Simulation summary

r2SCAN + spin-orbit coupling predicts that electrons as charge carriers in ordered SbTe0.5S2.5 (Cmcm) (remark: The undoped crystal's own electrons and holes change the coefficient by 10 μV/K or more up to 10¹⁸ per cm³ at 600 K and up to 10¹⁹ at 900 K, and the second set's often at heavier doping and lower temperature too. Those values hang on the gap, and on giving electrons and holes the same relaxation time. r2SCAN usually makes a gap too narrow) has a highest power factor over relaxation time (300 K) of 16 ×10¹⁰ W/(m K² s), a highest power factor over relaxation time (600 K) of 40 ×10¹⁰ W/(m K² s) and a highest power factor over relaxation time (900 K) of 61 ×10¹⁰ W/(m K² s).
DFT (r2SCAN) predicts that Hf4MnCu (P4/mmm) has a shear modulus of 58.1 GPa, a Young's modulus of 148 GPa, a Poisson ratio of 0.27, a density of 12 g/cm³, a hydrostatic bulk modulus of 108 GPa and a universal anisotropy index of 0.51.
DD-r2SCANH predicts that MgZnTe2 (P-4m2) (+2.4% uniaxial strain along [001], other dimensions held) has a calculated band gap of 2.75 eV.
r2SCAN + spin-orbit coupling predicts that hole transport in tungsten trioxide (Pm-3m) (remark: The undoped crystal's own electrons and holes change the coefficient by 10 μV/K or more up to 10¹⁸ per cm³ at 600 K and up to 10²⁰ at 900 K, and the second set's often at heavier doping and lower temperature too. Those values, of which some even have their sign reversed, hang on the gap, and on giving electrons and holes the same relaxation time. r2SCAN usually makes a gap too narrow. HSE06 gives these bands a gap of 1.51 eV) has a Seebeck coefficient at 300 K (doping 1e+18 per cm³) of 765 μV/K, a Seebeck coefficient at 300 K (doping 1e+19 per cm³) of 567 μV/K, a Seebeck coefficient at 300 K (doping 1e+20 per cm³) of 369 μV/K and a Seebeck coefficient at 300 K (doping 1e+21 per cm³) of 173 μV/K.
DFT (r2SCAN) predicts that Ni5Si2 (C2/c) has a unscreened plasma energy of free electrons of 3.78 eV, a least unscreened plasma energy over polarisations of 3.27 eV, a lowest plasmon of 19.47 eV, a plasmonic quality −ε1/ε2 at 633 nm of 0.30, a sunlight absorbed by an opaque piece of 40 % and a daylight through a 10 nm film of 32 %.
DFT (r2SCAN) predicts that Si3H4 (I-42d) has a volume of 15.5 Å³/atom.
r2SCAN+rVV10 predicts that C13H9N2O3ReS (P-1) has a volume of 11.4 Å³/atom.
r2SCAN+rVV10 with HSE06 band edges predicts that P incorporated on the S sublattice (P_S) in alpha-mercury sulfide has a zero phonon line (electron capture at charge 0) of 1.36 eV, a relaxation energy (electron capture at charge 0) of 0.53 eV, a mean phonon energy (electron capture at charge 0) of 15 meV, a lower bound on the Huang Rhys factor (electron capture at charge 0) of 35.2, a classical barrier to nonradiative capture (electron capture at charge 0) of 0.34 eV and an emission peak if radiative (electron capture at charge 0) of 0.84 eV.
vdW-DF3-opt2 gives ordered Sn0.25Ge0.75 (R3m) (+1% equibiaxial strain in (0001), other strain components zero) a density of states within about 0.2 eV of the Fermi level of 0.085 states/eV per atom.
DFT (r2SCAN) predicts that EuIrIn4 (Cmcm) has an absorption of a small sphere in water (400 to 700 nm) of 17 μm²/μm³ and an absorption of a small sphere in water (700 to 1350 nm) of 4.7 μm²/μm³.
r2SCAN+rVV10 with HSE06 band edges predicts that the SiC(110) [F-43m]/cuprite Cu2O(110) interface has a valence offset (film less substrate) of -0.25 eV and a conduction offset (film less substrate) of 0.02 eV.
DFT (r2SCAN) gives Sr2IrCu3Ga4 (P-4m2) an elastic constant (C11) of 118 GPa, an elastic constant (C12) of 34.9 GPa, an elastic constant (C13) of 68.9 GPa, an elastic constant (C33) of 104 GPa, an elastic constant (C44) of 45.7 GPa and an elastic constant (C66) of 20.0 GPa.
r2SCAN + spin-orbit coupling gives holes in Ta3S2 (Aem2) (remark: The undoped crystal's own electrons and holes change the coefficient by 10 μV/K or more up to 10²⁰ per cm³ at 300 K, up to 10²⁰ at 600 K and up to 10²¹ at 900 K, and the second set's often at heavier doping and lower temperature too. Those values hang on the overlap, and on giving electrons and holes the same relaxation time. r2SCAN can close a real gap. HSE06 gives these bands no gap) a Seebeck coefficient at 300 K (doping 1e+18 per cm³) of 5 μV/K, a Seebeck coefficient at 300 K (doping 1e+19 per cm³) of 10 μV/K, a Seebeck coefficient at 300 K (doping 1e+20 per cm³) of 50 μV/K and a Seebeck coefficient at 300 K (doping 1e+21 per cm³) of 29 μV/K.
r2SCAN+rVV10 with HSE06 band edges predicts that Te incorporated on the I sublattice (Te_I) in thorium nitride iodide (P4/nmm) (Δμ at the growth limit of lowest defect ΔH_f) has a formation energy with Fermi level at valence band top (charge +2) of 0.47 eV, a formation energy with Fermi level at valence band top (charge 0) of 1.06 eV and a formation energy with Fermi level at valence band top (charge -1) of 2.16 eV.
DFT (r2SCAN) predicts that Fe5PtPdNi (Amm2) (under biaxial strain of -0.5% in the (001) plane) has a net magnetic moment of 2.00 μB/atom.
r2SCAN+U gives RbNa2TiF6 (Pnnm) an energy above hull of 56 meV/atom and a density of 3.20 g/cm³.
r2SCAN+rVV10 gives Hg2InSe (C2/m) a volume of 28.5 Å³/atom.
r2SCAN+rVV10 predicts that C20H20N6O8Zn (P-1) has an electron density of states mass of 8.4 m_e, an effective density of conduction states at 300 K of 6.2e+20 per cm³, a distance to the next conduction band of 0.02 eV, a hole mass of 6.2 m_e, a hole density of states mass of 13 m_e and an effective density of valence states at 300 K of 1.2e+21 per cm³.
GW (G₀W₀@r2SCAN) gives Ag2HgCl2Br2 (C2) (+3.38% shear deformation between [001] and [010]) a calculated smallest direct gap of 2.954 eV.
DFT (r2SCAN) predicts that Sr2MgIn2 (C2/m) has a field gradient Vzz (Mg) of 0.64 ×10²¹ V/m², a field gradient's asymmetry (Mg) of 0.49, a quadrupole coupling size (Mg) of 3.07 MHz and a highest NQR line (Mg) of 0.882 MHz.
DFT (r2SCAN) gives a random alloy of Zr0.25Y0.75B12 (Fm-3m) a mean nearest neighbour distances (Zr–B) of 2.76 Å and a mean nearest neighbour distances (Y–B) of 2.78 Å.
r2SCAN with HSE06 band edges gives a vacancy on the Sr sublattice (V_Sr) in SrCa2O3 (P-3m1) a transition level above valence band (-1/-2) of 1.25 eV and a transition level below conduction band (-1/-2) of 3.75 eV.
DFT (r2SCAN) predicts that gallium (Cmce) (remark: metallic, and in good metals electrons carry most of the heat) has a bulk over shear modulus of 1.53, a longitudinal sound speed of 4.45 km/s, a transverse sound speed of 2.63 km/s, a mean sound speed of 2.92 km/s, a Debye temperature of 324 K and a minimum lattice thermal conductivity of 0.75 W/(m K). Experimentally, it has a mean speed of sound of 2.965 km/s (single crystal, 4.2 K) and a Debye temperature of 320 K (compiled low-temperature limit).
DFT (r2SCAN) predicts that TiNb3S6 (P6322) has a states at the Fermi level of 0.033 per eV per atom.